{"compound": "hafnium vanadium germanide HfVGe₂", "space_group": "Imm2", "method": "PBEsol+DMFT", "γ [mJ/(mol K²)]": 11.060}
{"compound": "Nb₃Mn₂Fe intermetallic", "space_group": "P4/mmm", "method": "PBEsol+DMFT", "γ [mJ/(mol K²)]": 17.862}
{"compound": "yttrium cobalt nickel germanide Y₂CoNi₃Ge₄", "space_group": "P4̄m2", "method": "PBEsol+DMFT", "γ [mJ/(mol K²)]": 21.29}
{"compound": "PdNiTe4", "space_group": "P2/m", "system": "+6.75% shear strain between [001] and [010]", "method": "PBEsol+DMFT", "γ [mJ/(mol K²)]": 7.110}
{"compound": "HfTa₃Cr₄ intermetallic", "space_group": "P4/mmm", "method": "PBEsol+DMFT", "γ [mJ/(mol K²)]": 34.176}
{"compound": "YCu2O4", "space_group": "I41/a", "method": "PBEsol+DMFT", "γ [mJ/(mol K²)]": 18.942}
{"compound": "Zr₈FeNiCo₂ intermetallic", "space_group": "P422", "method": "PBEsol+DMFT", "γ [mJ/(mol K²)]": 42.56}
{"compound": "magnesium copper selenide MgCuSe₂", "space_group": "Cm", "method": "PBEsol+DMFT", "γ [mJ/(mol K²)]": 5.504}
{"compound": "Ti₂O (dititanium oxide)", "space_group": "P4₂/mnm", "method": "PBEsol+DMFT", "γ [mJ/(mol K²)]": 5.295}
{"compound": "Co₄Ni intermetallic", "space_group": "Immm", "system": "(0 1 0) surface plane, 7.0 Å thin film", "method": "PBEsol+DMFT", "γ [mJ/(mol K²)]": 102.80}
{"compound": "zinc copper nickel selenide ZnCu₄NiSe₈", "space_group": "R3m", "method": "PBEsol+DMFT", "γ [mJ/(mol K²)]": 27.72}
{"compound": "B19 TiPt", "space_group": "Pmma", "system": "+1% equibiaxial strain in (001)", "method": "PBEsol+DMFT", "γ [mJ/(mol K²)]": 6.036}
{"compound": "Hf2Mo", "space_group": "Cmcm", "system": "+2% uniaxial strain along [010], other dimensions held", "method": "PBEsol+DMFT", "γ [mJ/(mol K²)]": 9.168}
{"compound": "Co₃PtCu₅ intermetallic", "space_group": "Fmm2", "method": "PBEsol+DMFT", "γ [mJ/(mol K²)]": 123.93}
{"compound": "NiIn₂ intermetallic", "space_group": "Fm3̄m", "system": "constrained to the PdIn₂ lattice", "method": "PBEsol+DMFT", "γ [mJ/(mol K²)]": 4.227}
{"compound": "tungsten vanadium sulfide WV₂S₆", "space_group": "C2/m", "method": "PBEsol+DMFT", "γ [mJ/(mol K²)]": 12.006}
{"compound": "VNb2", "space_group": "I4/mmm", "method": "PBEsol+DMFT", "γ [mJ/(mol K²)]": 13.830}
{"compound": "Mn3Si", "space_group": "Pm-3n", "method": "PBEsol+DMFT", "γ [mJ/(mol K²)]": 33.132, "measured": "Mn3Si (Fm-3m): Sommerfeld coefficient 68.8 mJ/(mol K²) (roughly, at low temperatures, from the heat capacity, on a polycrystal)"}
{"compound": "cobalt silicide Co₃Si", "space_group": "I4/mcm", "system": "(1 0 1) surface plane, 6.0 Å thin film", "method": "PBEsol+DMFT", "γ [mJ/(mol K²)]": 34.296}
{"compound": "PdCoIn2", "space_group": "Fm-3m", "method": "PBEsol+DMFT", "γ [mJ/(mol K²)]": 22.152}
{"compound": "RhNi3", "space_group": "P63/mmc", "system": "(0001) surface, 8.2 Å film", "method": "PBEsol+DMFT", "γ [mJ/(mol K²)]": 59.60}
{"compound": "Sc₂Co₃Al intermetallic", "space_group": "P6₃/mmc", "system": "(101̄0) surface plane, 8.7 Å thin film", "method": "PBEsol+DMFT", "γ [mJ/(mol K²)]": 23.532}
{"compound": "HfZr2Pd4As4", "space_group": "Pm", "method": "PBEsol+DMFT", "γ [mJ/(mol K²)]": 2.36}
{"compound": "NiCu₆Zn intermetallic", "space_group": "P4/mmm", "method": "PBEsol+DMFT", "γ [mJ/(mol K²)]": 9.488}